First-principles data

DFT (PBE) gives Zn3CuAg (space group P3m1) a cell length a of 4.227 Å, a length of lattice vector c of 5.235 Å, a mass density of 7.533 g/cc, an avg. NN distance r_NN of 2.521 Å and a minimum interatomic distance of 2.447 Å. DFT (PBEsol) gives TiSiO4 (space group I-4m2) (-1.2% uniaxial strain along [110]) a cell length a of 3.583 Å, a length of lattice vector c of 9.372 Å, a mass density of 3.864 g/cc, an avg. NN distance r_NN of 1.798 Å, a shortest center-to-vertex distance in the Ti coordination polyhedron of 1.886 Å and a longest center-to-vertex distance in the Ti coordination polyhedron of 2.029 Å. r2SCAN meta-GGA gives Al3Ga4As7 (space group Cm) a cell length a of 6.947 Å, a b-axis length of 4.010 Å and a length of lattice vector c of 23.03 Å. r2SCAN meta-GGA predicts that Rb substituting for K in K2ZrO3 (space group Pnma) (1 in 8) has a cell length a of 5.890 Å, a b-axis length of 10.50 Å, a length of lattice vector c of 7.023 Å, a mean dopant-site bond length (CN = 6) of 2.929 Å and a relative change in mean atomic volume of 1.399 %. DFT (PBEsol) predicts that wurtzite AlP has a cell length a of 3.862 Å, a length of lattice vector c of 6.340 Å, a mass density of 2.351 g/cc, an avg. NN distance r_NN of 2.367 Å and an average distance from P to its 4 nearest neighbors of 2.369 Å. In experiments on AlP (F-43m), the density is 2.38 g/cm³ (298 K). DFT (PBEsol) gives a P-on-N substitution (P_N) (next to 2 Cr and 4 Hf) in CrHf4N5 (space group I4/m) (1 in 15) a cell length a of 7.107 Å, a length of lattice vector c of 4.472 Å, a mean dopant-site bond length (CN = 6) of 2.402 Å and a relative change in mean atomic volume of 3.799 %. DFT (PBEsol) gives greenockite (CdS) a cell length a of 4.130 Å, a length of lattice vector c of 6.721 Å, a mass density of 4.833 g/cc, an avg. NN distance r_NN of 2.525 Å, a shortest center-to-vertex distance in the Cd coordination polyhedron of 2.525 Å and a longest center-to-vertex distance in the Cd coordination polyhedron of 2.530 Å. Experiment gives CdS (P63mc) a = 4.15 Å (hP4) and a density of 4.82 g/cm³ (300 K). r2SCAN meta-GGA gives TiP-type ZrAs (space group P63/mmc) a cell length a of 3.831 Å, a length of lattice vector c of 12.90 Å, a mass density of 6.734 g/cc, an avg. NN distance r_NN of 2.707 Å, a shortest center-to-vertex distance in the As coordination polyhedron of 2.675 Å and a longest center-to-vertex distance in the As coordination polyhedron of 2.801 Å. In experiments on it, a = 3.8, c = 12.87 Å (hexagonal). DFT (PBEsol) predicts that NbW2 (space group I4/mmm) has a cell length a of 3.185 Å, a length of lattice vector c of 9.594 Å, a mass density of 15.72 g/cc and an avg. NN distance r_NN of 2.744 Å. DFT (PBEsol) predicts that rorisite (CaFCl) (space group P4/nmm) (+3% biaxial strain in the (001) plane) has a cell length a of 3.967 Å, a length of lattice vector c of 6.515 Å, a mass density of 3.062 g/cc, an avg. NN distance r_NN of 2.541 Å, a shortest center-to-vertex distance in the Ca coordination polyhedron of 2.359 Å and a longest center-to-vertex distance in the Ca coordination polyhedron of 2.359 Å. Experimentally, unstrained CaFCl (P4/nmm) has a = 3.89, c = 6.81 Å (X-ray diffraction). DFT (PBEsol) gives GaAuLi2 (space group F-43m) a cell length a of 6.139 Å, a mass density of 8.055 g/cc and an avg. NN distance r_NN of 2.658 Å. Measurements on it find a = 6.188 Å. DFT (PBEsol) predicts that rock salt HfC (space group Fm-3m) (at 8 GPa) has a cell length a of 4.560 Å, a mass density of 13.34 g/cc, an avg. NN distance r_NN of 2.280 Å, a shortest center-to-vertex distance in the Hf coordination polyhedron of 2.280 Å, a longest center-to-vertex distance in the Hf coordination polyhedron of 2.280 Å and a relative change in volume ΔV/V_0 of -2.992 %. Experimentally, HfC (Fm-3m) at ambient pressure has a = 4.641 Å. Experimentally, HfC (fcc, Fm-3m) at ambient pressure has a density of 12.76 g/cm³. DFT-LDA predicts that B substituting for C in Hf3CN2 (space group P-3m1) (1 in 4) has a cell length a of 3.201 Å, a length of lattice vector c of 7.809 Å, a mean dopant-site bond length (CN = 6) of 2.271 Å and a relative change in mean atomic volume of 0.964 %. r2SCAN meta-GGA predicts that an In-on-Ge substitution (In_Ge) (7-fold site) in NaGe5 (space group P-421m) (10% In) has a cell length a of 5.652 Å, a length of lattice vector c of 8.124 Å, a mean dopant-site bond length (CN = 7) of 2.935 Å and a relative change in mean atomic volume of 4.742 %. PBE+D3(BJ) predicts that Hf2ZrS3Se3 (space group P3m1) has a cell length a of 3.673 Å and a length of lattice vector c of 17.71 Å. DFT (PBEsol) gives L10 IrNb a cell length a of 2.841 Å, a length of lattice vector c of 3.855 Å, a mass density of 15.22 g/cc and an avg. NN distance r_NN of 2.784 Å. Measurements on it find a = 2.848, c = 3.859 Å (diffraction) and a density of 15.2 g/cm³ (L1_0). DFT-LDA gives theta-CuAl2 (space group I4/mcm) a cell length a of 5.952 Å, a length of lattice vector c of 4.744 Å, a mass density of 4.645 g/cc, an avg. NN distance r_NN of 2.480 Å and a minimum interatomic distance of 2.372 Å. In the lab, it shows a = 6.063, c = 4.872 Å (CuAl2 type (tI12)) and a density of 4.42 g/cm³ (khatyrkite, calculated from X-ray cell, natural crystal with minor Zn). PBE+D3(BJ) gives SnPb2Br2I4 (space group P3m1) a cell length a of 4.484 Å and a length of lattice vector c of 20.21 Å. DFT (PBEsol) gives LiNa5Se6 (space group P-62m) (+0.8% uniaxial strain along [001]) a cell length a of 7.844 Å, a length of lattice vector c of 5.487 Å, a mass density of 3.364 g/cc, an avg. NN distance r_NN of 2.706 Å, a shortest center-to-vertex distance in the Na coordination polyhedron of 2.951 Å and a longest center-to-vertex distance in the Na coordination polyhedron of 3.087 Å. DFT (PBEsol) gives AlInN2 (space group R3m) (+0.8% biaxial strain in the (0001) plane) a cell length a of 3.327 Å, a length of lattice vector c of 16.33 Å, a mass density of 5.404 g/cc, an avg. NN distance r_NN of 1.957 Å, a shortest center-to-vertex distance in the N coordination polyhedron of 1.863 Å and a longest center-to-vertex distance in the N coordination polyhedron of 2.177 Å. DFT (PBEsol) predicts that AlNaSi (space group P4/nmm) (-2% biaxial strain in the (001) plane) has a cell length a of 4.024 Å, a length of lattice vector c of 7.387 Å, a mass density of 2.167 g/cc, an avg. NN distance r_NN of 2.716 Å, a shortest center-to-vertex distance in the Na coordination polyhedron of 3.062 Å and a longest center-to-vertex distance in the Na coordination polyhedron of 3.485 Å. Measurements on unstrained AlNaSi (P4/nmm) find a = 4.135, c = 7.379 Å (diffraction). rev-vdW-DF2 predicts that MoW3Se8 (space group Pmm2) has a cell length a of 3.303 Å, a b-axis length of 13.07 Å and a length of lattice vector c of 5.721 Å. DFT (PBEsol) predicts that MnP-type ZrTe (space group Pnma) has a cell length a of 7.343 Å, a b-axis length of 3.733 Å, a length of lattice vector c of 6.936 Å, a mass density of 7.644 g/cc, an avg. NN distance r_NN of 2.856 Å and a minimum interatomic distance of 2.856 Å. When it is measured, a = 7.391, b = 3.772, c = 6.943 Å (293 K, diffraction, on the paper's own axes). DFT (PBEsol) predicts that TlAuP2 (space group R3m) has a cell length a of 4.040 Å, a length of lattice vector c of 20.03 Å, a mass density of 8.150 g/cc, an avg. NN distance r_NN of 2.436 Å and a minimum interatomic distance of 2.378 Å.